tetragonal Ta-Nb compound TaNb in P4/mmm, tetragonal / r²SCAN / average DOS within approximately ±0.4 eV of the Fermi level 1.361 states/eV per atom / ΔE relative to the Fd-3m configuration 0.040 meV per atom
orthorhombic magnesium vanadium oxide (MgV2O4) in Cmcm, orthorhombic / GGA-PBEsol / average DOS within approximately ±0.4 eV of the Fermi level 0.607 states/eV per atom / spin polarization P close to the Fermi level 72.56 % / maximum atom-resolved spin moment 1.427 Bohr magnetons [experiment: MgV2O4 (tetragonally distorted spinel, I-4m2): ordered moment = 0.47 μB (for V, neutron diffraction)]
monoclinic Ta-Mo-Ir compound TaMoIr10 in C2/m, monoclinic / GGA-PBEsol / average DOS within approximately ±0.4 eV of the Fermi level 0.674 states/eV per atom
MgRh2In in Fm-3m, Pt substituting for Rh, 1 in 16 / GGA-PBEsol / average DOS within approximately ±0.4 eV of the Fermi level 0.325 states/eV per atom
tetragonal manganese iron osmium silicide (Mn2FeOsSi8) in I4/mmm, tetragonal / LAK / average DOS within approximately ±0.4 eV of the Fermi level 0.373 states/eV per atom
monoclinic Ti7C2N5 in C2/m, monoclinic, under 4 GPa pressure / TPSS / average DOS within approximately ±0.4 eV of the Fermi level 0.369 states/eV per atom
monoclinic cobalt nickel telluride (CoNiTe4) in P2/m, monoclinic / HSE06 / average DOS within approximately ±0.4 eV of the Fermi level 0.276 states/eV per atom
full-Heusler AlFeCo2, Li replacing Co, with 25% lithium / GGA-PBEsol / average DOS within approximately ±0.4 eV of the Fermi level 0.501 states/eV per atom / spin polarization P close to the Fermi level -13.66 % / total spin moment ms of the cell 8.004 Bohr magnetons / maximum atom-resolved spin moment 2.577 Bohr magnetons